DFT results

MgPo in F$\bar{4}$3m, #216 was studied in the RPA on the volume (on PBEsol's orbitals), where its RPA equilibrium volume equals 35.99 Å3/atom.
Within HSE06 hybrid DFT, barium zirconium selenide (BaZrSe$_{3}$) in Cmc2$_{1}$, #36 is found to have a calculated smallest valence-to-conduction band separation at the same k-point of 0.12 eV.
tin selenide (SnSe$_{2}$) in Pmc2$_{1}$, #26 was studied in HSE06+D3, where its mean atomic volume equals 28.8 Å3/atom. In the lab, SnSe2 (P-3m1) shows a volume of 25.73 Å³/atom (diffraction).
calcium indium phosphide (Ca$_{3}$In$_{2}$P$_{4}$) in Pnnm, #58 was studied in r2SCAN meta-GGA, where its clamped-ion dielectric permittivity ε(∞) equals 8.90, its lowest zone-center optical phonon frequency equals 44 1/cm, its highest zone-centre vibrational frequency including the LO shift equals 347 1/cm and its mean wavenumber of the polar vibrational modes equals 117 1/cm.